DFT results

DFT (r2SCAN) gives RbLaOsO4 in P4/nmm a largest atomic moment of 0.80 μB, a magnetisation of 0.22 T, a size of the spin polarisation at Fermi level of 98 % and a lead of parallel spins over the best other order of 1.2 meV per magnetic atom.
DFT (r2SCAN) predicts that C15 NbCr2 in Fd-3m has a bulk modulus of 243 GPa. Experimentally, NbCr2 (Fd-3m) has a bulk modulus of 229.4 GPa (experiment quoted from Chu et al. 1995).
GW (G0W0 from PBE) predicts that MgZnO2 in P4/mmm has a calculated band gap of 3.48 eV. Experiment gives Mg0.5Zn0.5O (alloy) a band gap of 4.5 eV (film).
hybrid DFT (HSE06) gives 4H-SiC in P6_3mc a calculated band gap of 3.31 eV. In the lab, it shows a band gap of 3.3 eV (4H, indirect).
DFT (r2SCAN) predicts that LiReO4 in I41/a has a density of 5.54 g/cm³ and a cohesive energy of 5.34 eV/atom. In experiments on LiReO4 (phase not stated), the density is 4.61 g/cm³.
DFT (r2SCAN) predicts that bcc V (+0.75% (110) biaxial strain) (remark: doubtful) has an electron-phonon coupling constant λ of 1.889 and an electrons' mean free path at 300 K of 1.339 nm. When unstrained V (bcc, Im-3m) is measured, the electron–phonon coupling constant is 0.6.
DFT-LDA gives InGaAl2S6 in Cm an energy of formation of -0.88 eV/atom.
r2SCAN+rVV10 predicts that LiCl3 in Pnma has a calculated band gap of 2.88 eV.